Computed values

MnFe2CoP2 (Pmc2_1, No. 26) / HSE / computed band gap: 0.0 eV
Ca2Pt4Sn3Sb (P-4m2, No. 115) / r²SCAN / computed band gap: 0.0 eV
Ga2AlB2P5 (Cm, No. 8), (010) facet, 7.1 Å film / LDA / computed band gap: 0.9 eV
RbBe2InF8 (C2/m, No. 12) / HSE / computed band gap: 7.5 eV
BiNbO4 (I4_1/a, No. 88) / HSE / computed band gap: 4.0 eV [observed: BiNbO4 (Pnna): band gap 3.08 eV (powder, diffuse reflectance)]
CaYCuTeS2 (Cmcm, No. 63) / HSE / computed band gap: 1.3 eV
Sr2La2Sc2O7S (Cmmm, No. 65) / DD-r2SCANH with spin-orbit coupling / computed band gap: 5.2 eV
TaNi2Pb (Fm-3m, No. 225) / GGA-PBEsol / computed band gap: 0.0 eV
Ba3GaSb3 (Cmce, No. 64) / HSE / computed band gap: 0.7 eV
U2O2Cl4F (Cmmm) / HSE / computed band gap: 1.3 eV
Fr2NiF4 (I4/mmm, No. 139) / HSE / computed band gap: 6.0 eV
CoRuAs6 (C2/m, No. 12) / HSE / computed band gap: 0.0 eV
Ti3Ni3Ge2Si (Imm2, No. 44) / r²SCAN / computed band gap: 0.8 eV
Dy2MgSi2 (P4/mbm) / HSE (remark: 4f levels left out) / computed band gap: 0.0 eV
PbZnTe2 (I-42d, No. 122) / GW (G₀W₀@r2SCAN) / computed band gap: 1.3 eV
Sr2Ca2Ga3GeN4 (Pm, No. 6), on the lattice of Sr2Ca2Si3GeN4 / r²SCAN / computed band gap: 0.0 eV